[measured] NbFe2 (MgZn2 type (C14), P63/mmc, 12 atoms per cell): unit cell volume = 158.3 Å³
[measured] C3BrF2 (P21/c, 48 atoms per cell, 120 K, diffraction): unit cell volume = 762.1 Å³
[measured] Cs3Co(NO2)6 (Fm-3, Z = 4): unit cell volume = 1386 Å³
[measured] Pb (fcc, Fm-3m, 4 atoms per cell, 293 K, 99.999% Pb, X-ray diffraction): unit cell volume = 121.3 Å³
[measured] FeCo2O4 (spinel, Fd-3m, Z = 8): unit cell volume = 561.5 Å³
[measured] Rh (Fm-3m, 4 atoms per cell, powder X-ray diffraction): unit cell volume = 54.96 Å³
[measured] SnSe2 (P-3m1, Z = 1, single crystal): unit cell volume = 77.19 Å³
[measured] Yb2O3 (D5_3 (bixbyite type), Ia-3, Z = 16): unit cell volume = 1122 Å³
[measured] YB4Mo (Pbam, 24 atoms per cell, diffraction): unit cell volume = 252.2 Å³
[measured] Ca2CoWO6 (P21/c, 20 atoms per cell, diffraction): unit cell volume = 233.5 Å³
[measured] Na3P (P63/mmc, 8 atoms per cell, diffraction): unit cell volume = 188.9 Å³
[measured] LaZn13 (NaZn13 type, Fm-3c, 112 atoms per cell, Zn-rich phase boundary): unit cell volume = 1770 Å³
[measured] BaSnGe3O9 (P-6c2, Z = 2, diffraction): unit cell volume = 421.2 Å³
[measured] Na5B2P3O13 (P21, Z = 2, diffraction): unit cell volume = 542.4 Å³
[measured] VN (cubic face-centred (γ), Fm-3m, Z = 4, X-ray diffraction): unit cell volume = 70.24 Å³
[measured] Si3N4 (β, hexagonal, P63/m, Z = 2): unit cell volume = 145.8 Å³
[measured] SrF2 (fluorite, Fm-3m, Z = 4, powder, raw material, X-ray diffraction): unit cell volume = 195.3 Å³
[measured] C3H3Br (P-1, 42 atoms per cell, 118 K, diffraction): unit cell volume = 500.7 Å³
[measured] MnS (face-centred cubic, Fm-3m, 8 atoms per cell): unit cell volume = 142.6 Å³
[measured] Cs3Na(MoO4)2 (P-3m1, Z = 1, powder, 295 K, X-ray diffraction): unit cell volume = 286.4 Å³
[measured] IrSn (NiAs type, P63/mmc, 4 atoms per cell): unit cell volume = 76.68 Å³
[measured] Zr5Al4 (P63/mcm, 18 atoms per cell): unit cell volume = 359 Å³
[measured] ZrZnNi4 (F-43m, Z = 4, powder, X-ray diffraction): unit cell volume = 313.3 Å³
[measured] H20C8N2O9 (C2/c, 156 atoms per cell, 86 K, diffraction): unit cell volume = 1420 Å³